Calculated properties

Au1 Br2 S2 Se4 [P$\bar{1}$] was studied in hybrid DFT (HSE06), where its theoretical E$_g$ (direct) equals 1.11 eV.

Re7 Si6 U4 [Im$\bar{3}$m] was studied in DFT (r2SCAN) (remark: without LO-TO splitting), where its maximum zone-center phonon frequency (no LO-TO splitting) equals 376 cm-1.

Within r2SCAN+rVV10, BaZnOTe [Cmcm] is found to have an incompressibility of 51 GPa.

Within B3LYP, GdAlO3 perovskite [Pnma] is found to have a theoretical E$_g$ (direct) of 7.24 eV. When it is measured, the optical gap is 7.08 eV (host exciton energy).

A carbon-for-oxygen substitution in monoclinic ZrO$_2$ [P2$_1$/c] was studied in hybrid DFT (HSE06) (remark: C_O(+6) may not be converged), where its total magnetization for charge state q = +6 equals 0 μB.

Au1 Ba1 La1 Te3 [Cmcm] was studied in r2SCAN+rVV10, where its electron effective mass along [100] equals 0.44 m₀, its electron effective mass along c equals 1.1 m₀ and its electron effective mass along b equals 1.5 m₀.

Within DFT (r2SCAN), ThCr2Si2-type BaRu$_2$As$_2$ is found to have an incompressibility of 85 GPa.

Be1 Ge1 Li2 S4 [I$\bar{4}$2m] was studied in DFT (r2SCAN), where its incompressibility equals 55 GPa.

Cr1 Hf1 O6 Sn1 [P$\bar{3}$1c] was studied in r2SCAN+U, where its magnetization equals 0.23 T.

Al3 Co1 Sc4 [P4/mmm] was studied in DFT (r2SCAN), where its rigidity modulus equals 49.6 GPa, its Young's modulus equals 125 GPa, its ν equals 0.26, its density ρ equals 3.61 g/cm3, its bulk modulus B equals 84.6 GPa and its universal anisotropy index (5G_V/G$_R$ + K$_V$/K$_R$ − 6) equals 3.8.

Within HSE06 with spin–orbit coupling, the Si$_{0.71875}$Ge$_{0.28125}$–Si$_{0.96875}$Sn$_{0.03125}$ heterointerface grown on Si$_{0.75}$Ge$_{0.25}$(001) is found to have a conduction band offset ΔE$_c$ (positive if lower in the first layer) of -0.160 eV, a valence band offset ΔE$_v$ (positive if lower in the second layer) of 0.126 eV, a theoretical bandgap of the first layer of 1.02 eV and a theoretical bandgap of the second layer of 0.982 eV.

Au2 Ca2 Sb1 [Immm] was studied in r2SCAN+rVV10, where its C44 equals 1.6 GPa, its C55 equals 31.9 GPa and its C66 equals 26.0 GPa.

Within DFT (r2SCAN), CrPd9Al2 [P4/mmm] is found to have a resistivity–mean free path product along the worst axis of 17.8 ×10⁻¹⁶ Ω m².

Ag1 Sc5 Se8 [F$\bar{4}$3m] was studied in hybrid DFT (HSE06), where its theoretical E$_g$ (direct) equals 2.08 eV and its bandgap calculated with spin–orbit coupling (SOC) equals 2.00 eV.

Cl5 Cs2 Ge1 I1 [I4mm] (-0.75% (110) biaxial strain) was studied in BEEF-vdW, where its strain energy equals 0.291 meV per atom and its average of the two in-plane principal stresses (tension taken as positive) equals -0.118 GPa.

Within DFT (r2SCAN), ordered W$_{0.5}$Mo$_{0.5}$ [Cmme] is found to have a L* value of 80, a redness (a*) of 1, a b* coordinate in CIELAB colour space of 1 and a chroma C* of 1.

Within r2SCAN+U, K2NiF4-type Sr$_2$MnO$_4$ is found to have a highest lattice vibrational frequency of 783 cm-1, a highest long-wavelength LO phonon frequency ω$_{LO}$ of 695 cm-1, an average phonon frequency ⟨ω⟩ of 316 cm-1, a first-moment Debye temperature of 606 K, a largest gap in the phonon spectrum of 0 cm-1 and a ZPE of 58.7 meV per atom.

A zinc-on-calcium antisite defect in scheelite-type CaZnF$_4$ was studied in r2SCAN with HSE06 band edges (remark: further charges may be stable), where its (+1/0) thermodynamic transition level above the valence band edge equals 1.89 eV and its (+1/0) thermodynamic transition level below the conduction band edge equals 5.86 eV.

Within DFT (r2SCAN), Bi2 In1 Nb1 O7 [Imma] is found to have a C44 of 81.2 GPa, a C55 of 50.5 GPa and a C66 of 76.4 GPa.

ordered Cd$_{0.5}$Zn$_{0.5}$O [Pmc2$_1$] was studied in r2SCAN, an upper bound, where its potential well depth ΔE of the polar state equals 24.0 meV per atom and its polarisation reversal barrier equals 24.0 meV per atom.

Within r2SCAN+rVV10, Pa1 Se4 Y1 [C2/m] (evaluated at temperature T = 300 K) is found to have a median mean free path of heat-carrying phonons of 61 nm, a median group velocity of heat-carrying phonons of 2.1 km/s and a median lifetime of heat-carrying phonons of 26 ps.

Within DFT (r2SCAN), Ag2 Al1 F6 K1 [R$\bar{3}$] is found to have a theoretical E$_g$ (direct) of 3.02 eV.

Within r2SCAN+rVV10, Ga1 Sc1 Se5 Sr2 [Cmc2$_1$] is found to have an absolute value of the nuclear quadrupole coupling constant of gallium of 18.7 MHz and a highest nuclear quadrupole resonance frequency of gallium of 10.2 MHz.

AuAlTe2 [R-3m] was studied in AFQMC, where its crystal binding energy relative to isolated atoms equals 3.257 eV per atom.